First-principles data

MgZn3S4 (R3m) / evGW0@r2SCAN / calculated band-gap energy: 3.9 eV [expt.: Zn0.75Mg0.25S (alloy, P63mc): band gap = 3.95 eV (film, 300 K, optical transmission)]
Ca5Mn5O13 (P4/m) / HSE06 (remark: not the ground state; doubtful) / calculated band-gap energy: 0.4 eV
β-CdTeO3 (Pnma), on the r2SCAN structure / B3LYP / calculated band-gap energy: 4.2 eV [expt.: CdTeO3 (phase not stated): band gap = 3.9 eV (direct)]
BeSe4Zn3 (P3m1) / HSE06 / calculated band-gap energy: 2.9 eV
MgZnSe2 (R3m), +3% biaxial strain in the (0001) plane / SOGGA11-X / calculated band-gap energy: 4.1 eV
HfSn (P213) / r2SCAN / calculated band-gap energy: 0.0 eV
Zn2SnGeP4 (I-4) / HSE06 / calculated band-gap energy: 1.9 eV
bismuth disulfide (P-1) / SCAN+rVV10 / calculated band-gap energy: 1.2 eV [expt.: BiS2 (monoclinic high-pressure phase, C2/m): band gap = 1.1 eV (powder, UV-Vis-NIR spectroscopy)]